RhPdAs (P4/nmm) was studied in r²SCAN, where its density equals 10.12 g cm⁻³, its ΔE vs. competing phases equals -31 meV per atom, its cohesive energy of the solid equals 4.62 eV/atom and its DOS at the Fermi level equals 0.14 per eV per atom.
Mobile holes (h⁺) in La2Ti2O5S2 (I4/mmm) was studied in r²SCAN + SOC (remark: The undoped crystal's own electrons and holes change the coefficient by 10 μV/K or more up to 10¹⁸ per cm³ at 900 K, and the second set's often at heavier doping and lower temperature too. Those values hang on the gap, and on giving electrons and holes the same relaxation time. r2SCAN usually makes a gap too narrow. HSE06 gives these bands a gap of 1.98 eV), where its 900 K Seebeck coefficient when doped to 1e+18 carriers per cubic centimeter equals 651 μV/K, its 900 K Seebeck coefficient when doped to 1e+19 carriers per cubic centimeter equals 494 μV/K, its 900 K Seebeck coefficient when doped to 1e+20 carriers per cubic centimeter equals 305 μV/K and its 900 K Seebeck coefficient when doped to 1e+21 carriers per cubic centimeter equals 160 μV/K.
Within GGA-PBEsol, PdHgIn4 (P4/mmm) is found to have an incompressibility of 60 GPa.
BaEuAg2As2 (P-3m1) was studied in r²SCAN+rVV10, where its calculated band gap E_g equals 0.0 eV.
Within r²SCAN, LiGaCl3 (Pnma) is found to have a band gap pressure coefficient of 10.6 meV/GPa, a calculated change in band gap per unit volumetric strain of -0.22 eV, a calculated volume deformation potential of the minimum direct band gap of -0.80 eV and a bulk modulus of elasticity of 20.8 GPa.
Within r²SCAN, Mg3Pt4Sn (I4/mmm) is found to have a bare conduction-electron plasma energy E_p of 5.73 eV, a minimum principal-axis bare plasma energy ħω_p,min of 5.12 eV, a lowest plasmon frequency of 17.25 eV, a plasmonic FOM (−Re ε/Im ε) at 633 nm of 0.33, a solar absorptivity of the opaque material of 35 % and a visible light transmittance of a 10 nm film of 30 %.
ZrNbSe4 (C2/m) was studied in r²SCAN+rVV10, where its zz component of the Zr electric-field-gradient tensor in its principal axis system equals -4.76 ×10²¹ V/m², its zirconium electric field gradient (EFG) asymmetry parameter equals 0.33, its Zr quadrupolar coupling magnitude equals 20.3 MHz, its highest pure quadrupole resonance frequency of zirconium equals 5.95 MHz, its zz component of the Nb electric-field-gradient tensor in its principal axis system equals -5.98 ×10²¹ V/m² and its niobium electric field gradient (EFG) asymmetry parameter equals 0.39.
Within r²SCAN+U, LiMoO2 (R-3m) (calculated at 600 K) is found to have a lattice thermal conductivity κ_L of an individual 100 nm crystallite along the a axis of 3.7 W m⁻¹ K⁻¹, a κ_L ∥ b (within one 100 nm grain) of 3.7 W m⁻¹ K⁻¹ and a c-axis lattice thermal conductivity of a single 100 nm grain of 2.0 W m⁻¹ K⁻¹.
NaAgF2 (P2_1/m) (uniaxial strain ε = +1% along [100]) was studied in r²SCAN, where its static relative permittivity equals 9.
Li2Mn3GaO8 (C2/m) was studied in r²SCAN+U, where its formation energy relative to the convex hull equals 5 meV per atom and its density equals 4.47 g cm⁻³.
zircon-type YbVO4 was studied in GGA-PBEsol, where its net magnetization equals 0.2 Bohr magnetons per atom.
Within HSE, Na3LiPu2O6 (C2/m) is found to have a calculated lowest direct bandgap of 2.98 eV.
Within r²SCAN, La3AgSiS7 (P6_3) (calculated at 600 K) is found to have a κ_L of 1.2 W m⁻¹ K⁻¹, an isotope-pure lattice thermal conductivity (LTC) of 1.2 W m⁻¹ K⁻¹, a lattice thermal conductivity including grain-boundary scattering (100 nm grains) of 1.0 W m⁻¹ K⁻¹, a thermal diffusivity of the lattice of 0.69 mm²/s, an isochoric heat capacity per unit volume of 1.74 MJ/(m³ K) and a C_v-weighted anharmonic phonon linewidth as % of frequency of 3.9.
Within r²SCAN+rVV10 with HSE06 band edges, the point defect Sn_Te in Te2SO7 (Pmn2_1) (remark: further charges may be stable) is found to have a charge-state transition level (0/2-) referenced to the VBM of 3.06 eV and a charge-state transition level (0/2-) under the CBM of 1.90 eV.
Within r²SCAN, SrMgBe2F8 (C2/m) is found to have a F 2p PDOS per atom integrated over occupied states of 5.7 and a mean energy of the filled fluorine 2p states measured from the valence band edge of -1.88 eV.
Within r²SCAN+rVV10, Ta(110) bonded to Al-ended LiAlO2(101) (remark: this method failed a lab check: a work of adhesion's change between two substrates) is found to have a reversible work per unit area to separate the interface into two free surfaces of 2.24 J/m2, a work of adhesion (capped at twice the metal surface energy) of 2.24 J/m2 and a contact angle of 102 deg.
Within rVV10, C20H16 (P-1) (at 1.5 GPa) (remark: doubtful: the cell isn't fully relaxed) is found to have a V/N of 8 A^3/atom. In experiments on C20H16 (P-1) at ambient pressure, the volume is 9.36 Å³/atom (143 K, diffraction).
ScZrAu2Ga2 (P-6m2) was studied in r²SCAN, where its interband ε_2 at 0.5 eV equals 29, its interband ε_2 at 0.75 eV equals 31, its interband ε_2 at 1 eV equals 26, its interband ε_2 at 1.25 eV equals 15, its interband ε_2 at 1.5 eV equals 18 and its interband ε_2 at 2 eV equals 24.
MgCo2Ge2 (I4/mmm) was studied in r²SCAN, where its bare conduction-electron plasma energy E_p equals 4.26 eV, its minimum principal-axis bare plasma energy ħω_p,min equals 3.81 eV, its lowest plasmon frequency equals 16.67 eV, its plasmonic FOM (−Re ε/Im ε) at 633 nm equals 0.33, its solar absorptivity of the opaque material equals 46 % and its visible light transmittance of a 10 nm film equals 42 %.
Within derived from AMSET without the carriers' screening of phonons (r²SCAN's bands fitted to HSE06's, with spin-orbit coupling), and from the phonons' Boltzmann equation (r²SCAN+rVV10), MgHgTe2 (I-42d) (temperature: 300) is found to have an n-type zT_max at 600 K with κ_lat extrapolated from 300 K of 0.414.
Within r²SCAN, olivine-type MgAl2S4 (calculated at 300 K) is found to have a median mean free path of heat-carrying phonons of 33 nm, a median phonon group velocity (heat-carrying modes) of 3.6 km/s and a median lifetime of heat-carrying phonons of 7.9 ps.
Within r²SCAN+U, VWO4 (P-1) is found to have an effective mass of holes at 20° to the a-axis of 4.8 m0, a m_h at 22° to [001] of 6.5 m0 and an effective mass of holes at 19° to the ac-plane normal of 14 m0.
Negative charge carriers (e⁻) in RbSmO2 (R-3m) was studied in HSE, where its 300 K Seebeck coefficient when doped to 1e+18 carriers per cubic centimeter equals -528 μV/K, its 300 K Seebeck coefficient when doped to 1e+19 carriers per cubic centimeter equals -332 μV/K, its 300 K Seebeck coefficient when doped to 1e+20 carriers per cubic centimeter equals -150 μV/K and its 300 K Seebeck coefficient when doped to 1e+21 carriers per cubic centimeter equals -40 μV/K.
Within r²SCAN, La2MgIn (Pmmm) is found to have a volume-specific absorption cross-section σ_abs/V of a small sphere in H₂O (400–700 nm) of 20 μm²/μm³ and a volume-specific absorption cross-section σ_abs/V of a small sphere in H₂O (700–1350 nm) of 5.4 μm²/μm³.
the trigonal Pr2O2S(01-11)/rhombohedral MgCN2(01-12) heterointerface was studied in r²SCAN+rVV10 with HSE06 band edges (remark: 4f levels left out), where its ΔE_v (Pr2O2S relative to MgCN2) equals 0.78 eV and its ΔE_c (Pr2O2S relative to MgCN2) equals -0.37 eV.
Na2CeMgTe4 (P2/m) was studied in HSE, where its calculated lowest direct bandgap equals 1.31 eV, its calculated band gap with SOC equals 0.98 eV and its calculated smallest direct gap including spin–orbit coupling (SOC) equals 1.15 eV.
ScIrCoAl (F-43m) was studied in r²SCAN, where its wavenumber of the lowest-lying optical phonon at the Brillouin zone centre (negative if imaginary) equals 199.9 cm^-1.
the GaSbTe (001) surface (Pnma) was studied in r²SCAN, where its VBM depth below vacuum equals 5.4 eV.
Within r²SCAN+rVV10, the (0001) surface of GaGe2Te (P-3m1) is found to have a VBM depth below vacuum of 5.0 eV.
Ta2CoIrSn2 (Pm) was studied in r²SCAN, where its mean Bader basin volume V_Bader of Ta equals 15.7 Å^3, its mean Bader basin volume V_Bader of Co equals 15.9 Å^3, its mean Bader basin volume V_Bader of Ir equals 24.0 Å^3 and its mean Bader basin volume V_Bader of Sn equals 20.1 Å^3.
Within r²SCAN+rVV10, RbAg2Cd2Cl7 (I4/mmm) is found to have an electron density-of-states effective mass of 0.49 m0, a N_c at 300 K of 8.6e+18 cm⁻³, a CB1–CB2 separation of 1.21 eV, a hole effective mass of 0.75 m0, a hole DOS mass m_dh of 2.4 m0 and a valence-band effective DOS at 300 K of 9.2e+19 cm⁻³.
Within r²SCAN, Er(SeO3)F (P2_1/c) is found to have a √⟨u_a²⟩ of Er at 298 K of 0.067 angstrom, a u_rms(Er) along b at 298 K of 0.075 angstrom, a u_rms of Er along c at 298 K of 0.071 angstrom, a √⟨u_a²⟩ of Se at 298 K of 0.067 angstrom, a u_rms(Se) along b at 298 K of 0.074 angstrom and a u_rms of Se along c at 298 K of 0.081 angstrom.